Simulation summary

Crystal, Space group, Case, Functional, Remark, Result, expt.
rhombohedral Al12ZrMg16, R3m, -, DFT (r2SCAN), -, Zr-site V_zz -0.68 ×10²¹ V/m²; (V_xx − V_yy)/V_zz at the Zr site 0.00; Zr quadrupolar coupling magnitude 2.91 MHz; highest ν_NQR(Zr) 0.873 MHz, -
orthorhombic In4GaP2As3, Imm2, +1% biaxial strain parallel to (001), DFT (r2SCAN), -, softest optical mode frequency at q = 0 (negative if unstable) 47.21 cm^-1, -
monoclinic MgP3O9, Cc, -, DFT (r2SCAN), -, effective mass of conduction electrons along a direction inclined 4° to the reciprocal lattice vector a* 9.7 m₀; electron effective mass along [010] 21 m₀; electron mass 4° off the c-axis 27 m₀, -
tetragonal Cu2RhTi, I4/mmm, -, SCAN, doubtful: it includes the strain energy of another functional's geometry, ΔE_f -0.45 eV/atom, -
monoclinic Ba(IO3)2·H2O, C2/c, -, HSE06+D3, -, a 13.078 Å; lattice parameter b 7.945 Å; c lattice constant 8.863 Å; lattice parameter β 130.90 degrees, "b = 7.981 Å (single crystal, 295 K, single-crystal X-ray diffraction, on the paper's own axes)"
orthorhombic In3Sr4Si, Pmm2, -, DFT (r2SCAN), -, density of electronic states at ε_F 0.27 per eV per atom, -
orthorhombic SnNaBr3, Cmc21, -, GLLB-SC, -, reciprocal of the direction-averaged inverse hole effective mass 1.405 m₀, -
triclinic Mn2Fe3CrP6O24, P1, -, r2SCAN+U, -, Cr-site V_zz -5.46 ×10²¹ V/m²; (V_xx − V_yy)/V_zz at the Cr site 0.90; Cr quadrupolar coupling magnitude 19.8 MHz; highest ν_NQR(Cr) 11.1 MHz, -
amorphous Ta78Si22 oxide, -, -, r2SCAN+rVV10, a learned potential made the glass; this method failed its lab check; its conductivities tend to be low, κ_AF(100 K) 0.343 W m-1 K-1; κ_AF(150 K) 0.454 W m-1 K-1; κ_AF(200 K) 0.534 W m-1 K-1; κ_AF(250 K) 0.594 W m-1 K-1; κ_AF(400 K) 0.704 W m-1 K-1; κ_AF(500 K) 0.743 W m-1 K-1, -
CaIn2O4, Pnma, -, r2SCAN with spin–orbit coupling, -, valence-band spin-splitting energy 0.00 meV; spin-splitting coefficient α_VB 0.00 eV Å; conduction-band spin splitting 0.00 meV; spin-splitting parameter α of the conduction band 0.00 eV Å, -
tetragonal Ga3Ru, P42/mnm, "(100) slab, terminated by RuGa2 over RuGa2", DFT (r2SCAN), -, work function φ 4.37 eV, -
Mg5Pt, Cmcm, -, DFT (r2SCAN), -, imaginary part of the interband dielectric function at 0.5 eV 118; imaginary part of the interband dielectric function at 0.75 eV 78; imaginary part of the interband dielectric function at 1 eV 51; imaginary part of the interband dielectric function at 1.25 eV 33; imaginary part of the interband dielectric function at 1.5 eV 23; imaginary part of the interband dielectric function at 2 eV 11, -